Simulation summary

rock-salt CsCl (Fm-3m); DFT-LDA; volume 38 Å^3/atom; vs measured: volume = 43.24 Å³/atom (diffraction)
SnGeSe4 (I-4); PET-OMAD-S (machine-learned potential); volume 28 Å^3/atom
body-centered cubic Li, -1.5% biaxial strain in the (111) plane; MEAM (force field); volume 22 Å^3/atom; vs measured: unstrained Li (Im-3m): volume = 21.63 Å³/atom (293 K, diffraction)
NiAgRu2 (P4/mmm); GGA-PBEsol; volume 13 Å^3/atom
La3Pt3Bi4 (I-43d); r²SCAN; volume 27 Å^3/atom
NbS2ICl (Cm); r2SCAN+rVV10; volume 24 Å^3/atom
ScTiC2 (R-3m); r²SCAN; volume 11 Å^3/atom
YMgTa2N4 (Pnnm); r²SCAN; volume 11 Å^3/atom
Zn2SeS (P-4m2); PET-OMAD-S (machine-learned potential); volume 21 Å^3/atom
Ta3NbP4 (C2); GGA-PBE; volume 16 Å^3/atom
Cs2OsO4 (Cmc21); r²SCAN; volume 24 Å^3/atom
L12 ScPt3 (Pm-3m); GGA-PBEsol; volume 15 Å^3/atom; vs measured: volume = 15.50 Å³/atom (diffraction)
WS2 (R3m); GGA-PBE; volume 22 Å^3/atom; vs measured: WS2 (P63/mmc): volume = 17.68 Å³/atom (diffraction)
Cs2MgH4 (I4/mmm); r2SCAN+rVV10; volume 19 Å^3/atom; vs measured: Cs2MgH4 (Pnma): volume = 23.59 Å³/atom (diffraction)
LiThON (P3m1); r²SCAN; volume 16 Å^3/atom
GaBP2 (P3m1), +2.4% biaxial strain in the (0001) plane; PET-OMat-S (machine-learned potential); volume 17 Å^3/atom
BeSiO3 (Cmme); r²SCAN; volume 12 Å^3/atom
AgP4Br (P21); r²SCAN; volume 23 Å^3/atom
Sc3Si2 (P4/mbm); GGA-PBE; volume 19 Å^3/atom
LiAlS4 (P21/c); r²SCAN; volume 18 Å^3/atom
CaAlTiN3 (P63mc); GGA-PBE; volume 11 Å^3/atom
Rb2PbCl6 (Fm-3m); r2SCAN+U; volume 30 Å^3/atom; vs measured: volume = 29.46 Å³/atom (diffraction)
Ga5Al(BO3)6 (P-3); r²SCAN; volume 8 Å^3/atom
fcc Ca (Fm-3m), at 0.5 GPa; r²SCAN; volume 42 Å^3/atom; vs measured: Ca (Fm-3m) at ambient pressure: volume = 43.34 Å³/atom (diffraction)
Na2SnCl6 (R3); GGA-PBEsol; volume 27 Å^3/atom
MnNiGeSb (P3m1); r2SCAN+rVV10; volume 17 Å^3/atom
InAlN2 (R3m), -1.6% biaxial strain in the (0001) plane; r²SCAN; volume 13 Å^3/atom
InI (Cmcm); r²SCAN; volume 38 Å^3/atom; vs measured: volume = 37.35 Å³/atom (diffraction)
BeTe (F-43m); GGA-PBEsol; volume 22 Å^3/atom
FeWCl7 (Ama2); r2SCAN+rVV10; volume 26 Å^3/atom
orthorhombic CaCl2 (Pnnm); GGA-PBEsol; volume 27 Å^3/atom; vs measured: volume = 28.09 Å³/atom (diffraction)
LiMoZn6 (Fm-3m); r²SCAN; volume 14 Å^3/atom